Within PBEsol, A15 V3Sn is found to have a volume of 15 Å³ per atom. In the lab, it shows a volume of 15.44 Å³/atom (diffraction).
Within PBE, cubic metallic silver [Fm-3m] is found to have a volume of 18 Å³ per atom. When it is measured, the volume is 17.06 Å³/atom (diffraction).
Within PBEsol, Nb2CP MAX phase is found to have a volume of 13 Å³ per atom.
zinc blende magnesium telluride was studied in r²SCAN, where its volume equals 34 Å³ per atom. Experiment gives MgTe (P63mc) a volume of 32.42 Å³/atom (diffraction).
Within r²SCAN, CeGd2As3 [P-3m1] is found to have a volume of 26 Å³ per atom.
Within r²SCAN, orthorhombic Ga2SnO4 [Ama2] (non-spin-polarized) is found to have a volume of 15 Å³ per atom.
monoclinic LaCu2O4 [C2/c] was studied in PBE, where its volume equals 12 Å³ per atom.
tetragonal KNaSO4 [I-4] was studied in HSE06, where its volume equals 17 Å³ per atom. Experimentally, KNaSO4 (P3m1) has a volume of 13.96 Å³/atom (diffraction).